DFT results

[r2SCAN+rVV10] La3Y2ScTe6 (C2/m): C44 = 69.6 GPa, C55 = 19.4 GPa, C66 = 14.8 GPa, C15 = 25.9 GPa, C25 = -15.6 GPa, C35 = -12.1 GPa
[DFT (r2SCAN)] NbNiIr2 (P4/mmm): magnetic moment per atom = 0.2 μB per atom
[WC] In4N2AsSb (P-4m2, No. 115): electronic density of states near the Fermi level (within about 0.2 eV) = 0.256 states/eV per atom
[r2SCAN+rVV10 with HSE06 band edges] 1T-SnSe2 (P-3m1, No. 164), antimony incorporated on the tin sublattice (Sb(Sn)): unpaired-spin count for q = +1 = 0.00, unpaired-spin count for q = 0 = 1, unpaired-spin count for q = -1 = 0.00
[DFT-LDA] CuPt4CoRu2 (P4/mmm, No. 123): magnetic moment per atom = 0.4 μB per atom
[DFT (r2SCAN)] Al2InSc3 (P4/mmm, No. 123): d_NN(Sc–Al) = 2.98 Å, shortest In–In distance = 3.09 Å
[r2SCAN+rVV10] Bi2InMg2 (P4/mbm, No. 127): interband ε_2 at 3 eV = 16, interband ε_2 at 5 eV = 3.8
[DFT (r2SCAN)] In4Ir2Y3 (P-6, No. 174) (remark: metallic, and in good metals electrons carry most of the heat): K/G = 2.25, longitudinal sound velocity = 4.06 km s⁻¹, transverse acoustic velocity = 2.15 km s⁻¹, v_m = 2.40 km s⁻¹, T_Debye = 253 K, glass limit of κ_lat = 0.58 W/m·K
[DFT (r2SCAN)] LaRh6GeSi3 (P-6m2): real part ε_1 of the complex permittivity for 633 nm light = 2.5, imaginary part of the relative permittivity at 633 nm = 24
[hybrid DFT (HSE06)] orthorhombic Sb2Se3 (Pnma), (101) surface, ending in Se over Se, from the bulk band edges: surface ionization energy = 5.6 eV [measured: Sb2Se3 (orthorhombic, Pbnm setting, Pnma): surface ionisation energy = 5.13 eV ((100) face, XPS valence band edge and secondary electron cut-off)]
[B3LYP] B2 TlBr, geometry optimized at the r²SCAN+rVV10 level: theoretical band-gap energy = 3.0 eV [measured: band gap = 2.64 eV (cubic, 4.2 K)]
[r2SCAN+rVV10] C12H9ClN4O3 (Cc, No. 9): d_NN(H–N) = 1.02 Å, d_NN(C–H) = 1.08 Å, d_NN(C–O) = 1.23 Å, d_NN(O–N) = 1.24 Å, d_NN(C–N) = 1.32 Å, shortest C–C distance = 1.37 Å